We ran r2SCAN+rVV10 on hafnia (No. 60) and found that its elastic shear modulus is 80 GPa and its Young's modulus E is 210 GPa. When HfO2 (P21/c) is measured, the shear modulus is 109.2 GPa (powder, sonic resonance at room temperature). When HfO2 (phase not stated) is measured, the Young's modulus is 220 GPa. We ran r2SCAN+U on Ag11V6O26 (No. 2) and found that its elastic shear modulus is 23 GPa and its Young's modulus E is 61 GPa. When Fe4Ir (No. 87) is calculated with DFT-r2SCAN, the elastic shear modulus is 88 GPa and the Young's modulus E is 230 GPa. We ran DFT-r2SCAN on CaLa4Si3O13 (No. 173) and found that its elastic shear modulus is 54 GPa and its Young's modulus E is 142 GPa. When Nb5As3 (No. 62) is calculated with DFT-r2SCAN, the elastic shear modulus is 90.6 GPa, the Young's modulus E is 234 GPa, the Poisson's coefficient ν is 0.29, the density ρ is 8.38 g/cm^3, the bulk modulus is 187 GPa and the universal anisotropy is 0.16. When it is measured, the density is 8.46 g/cm³ (Hf5As3 type, X-ray density, X-ray diffraction). We ran DFT-r2SCAN on NaMg2IO6 (No. 58) and found that its elastic shear modulus is 72.6 GPa, its Young's modulus E is 181 GPa, its Poisson's coefficient ν is 0.24, its density ρ is 4.27 g/cm^3, its bulk modulus is 117 GPa and its universal anisotropy is 0.07. We ran DFT-r2SCAN on ZrCr2Al5 (No. 139) and found that its elastic shear modulus is 81.5 GPa, its Young's modulus E is 195 GPa, its Poisson's coefficient ν is 0.20, its density ρ is 4.32 g/cm^3, its bulk modulus is 107 GPa and its universal anisotropy is 0.58. When CaSnS2 (No. 11) is calculated with r2SCAN+rVV10, the elastic shear modulus is 30.3 GPa, the Young's modulus E is 75.2 GPa, the Poisson's coefficient ν is 0.24, the density ρ is 3.91 g/cm^3, the bulk modulus is 47.6 GPa and the universal anisotropy is 0.69.